First-principles data

Within r²SCAN, CsCaVO4 (space group P21/m) is found to have an average volume per atom of 19 A^3/atom.
Within PBEsol, rhombohedral Sn3CdSe4 (space group R-3m) (R3m order with 25% unlike pairs) is found to have an average volume per atom of 25 A^3/atom.
Within r2SCAN+rVV10, tetragonal Rb2SbBr5 (space group I4mm) is found to have an average volume per atom of 36 A^3/atom.
Within PBEsol, tetragonal ZnAg2GeTe4 (space group I-4) is found to have an average volume per atom of 30 A^3/atom.
orthorhombic AgLiS (space group Pmn2_1) was studied in vdW-DF-C09, where its average volume per atom equals 18 A^3/atom.
triclinic NaEu(C2O4)(SO3)·3H2O (space group P-1) was studied in r2SCAN+rVV10, where its average volume per atom equals 11 A^3/atom. When it is measured, the volume is 10.64 Å³/atom (100 K, diffraction).
Within r2SCAN+rVV10, ZrTe (space group P4/nmm) is found to have an average volume per atom of 25 A^3/atom. Experimentally, ZrTe (P-6m2) has a volume of 23.63 Å³/atom (diffraction).
rhombohedral W2CoLa2Sr2O12 (space group R-3m) was studied in r²SCAN, where its average volume per atom equals 13 A^3/atom.